Crystal  Space group  System  experiment  Functional  Result
Sn2Ag6Sr  P4/mmm  -  -  DFT (r2SCAN)  formation enthalpy -0.17 eV per atom
Li2B4O7  I41cd  temperature: 300  -  DFT (r2SCAN)  largest eigenvalue of κ_lat (r2SCAN, phonon BTE, T = 300 K) 3.19 W m⁻¹ K⁻¹; isotopically pure average lattice thermal conductivity at 300 K (r2SCAN, BTE) 2.90 W m⁻¹ K⁻¹; 4ph scattering rate Γ_4ph normalised by the total rate for heat-carrying modes at 300 K (BTE with r2SCAN force constants) 7.0 %; phonon MFP at 50% of cumulative κ_L at 300 K from the Boltzmann transport equation with r2SCAN 20.6 nm; κ_ph,a (300 K, r2SCAN BTE) 3.19 W m⁻¹ K⁻¹; lattice thermal conductivity along the b axis at 300 K (BTE, r2SCAN) 3.19 W m⁻¹ K⁻¹
La6RhAu2  P21/c  -  -  DFT (r2SCAN)  saturation magnetization 0.022 T; spin polarization P at the Fermi energy -1 %
γ-TiAl  P4/mmm  -  TiAl (γ, P4/mmm): bulk modulus 110 GPa (298 K)  DFT (r2SCAN)  bulk modulus B_0 121 GPa
CuYBaO3  Cmcm  -  -  DFT (r2SCAN)  strongest IR peak position 246 cm-1; integrated intensity of the strongest infrared absorption band 1000 km/mol; ΣI_IR 3739 km/mol; highest polar longitudinal optical phonon frequency 720 cm-1
GaInO3  Cmc21  -  GaInO3 (P63/mmc): volume 11.42 Å³/atom (diffraction)  rVV10  volume per atom 12.9 Å3/atom
TiN(001)/TiO2-terminated cubic perovskite-type BaTiO3(001) interface  -  -  -  r2SCAN+rVV10  separation between the metal and substrate slabs 1.86 Å
In3IrNi2Y3  P-62m  -  -  DFT (r2SCAN)  principal EFG component V_zz at the Y site -1.62 ×10²¹ V/m²; (V_xx − V_yy)/V_zz at the Y site 0.23; principal EFG component V_zz at the Ni site 5.47 ×10²¹ V/m²; (V_xx − V_yy)/V_zz at the Ni site 0.00; Ni quadrupolar coupling constant C_Q (absolute value) 21.4 MHz; highest-frequency Ni NQR line 10.7 MHz
scacchite (MnCl2)  R-3m  -  -  revPBE  calculated lowest direct bandgap 2.47 eV
Si  Cm  -  -  DFT (r2SCAN)  C11 165 GPa; C12 51.8 GPa; C13 53.1 GPa; C22 175 GPa; C23 36.6 GPa; C33 161 GPa
BeTe  F-43m  at 600 K  -  DFT (r2SCAN)  heat-carrier mean free path (median) 81 nm; κ-weighted median phonon speed 2.4 km/s; median τ_ph (heat carriers) 31 ps
CaNi6Zn6  Immm  -  -  DFT (r2SCAN)  C44 37.9 GPa; C55 52.1 GPa; C66 43.9 GPa
CdHgTe2  P3m1  Li-for-Cd substitution (Li(Cd)), optimal growth conditions for forming the defect  -  r2SCAN+rVV10 with HSE06 band edges  charge-state +1 formation energy (E_F at the VB maximum) 1.38 eV; charge-state 0 formation energy (E_F at the VB maximum) 0.60 eV; charge-state -1 formation energy (E_F at the VB maximum) 0.64 eV
IrCaB  Cmce  -  -  DFT (r2SCAN)  ε_2 at 3 eV excluding the intraband (Drude) term 9.3; ε_2 at 5 eV excluding the intraband (Drude) term 4.8
InCu4Au  P3m1  -  -  hybrid DFT (HSE06)  calculated VBM–CBM gap 0.00 eV
In3Au2Y2  C2/m  -  -  DFT (r2SCAN)  principal EFG component V_zz at the Y site 2.08 ×10²¹ V/m²; (V_xx − V_yy)/V_zz at the Y site 0.55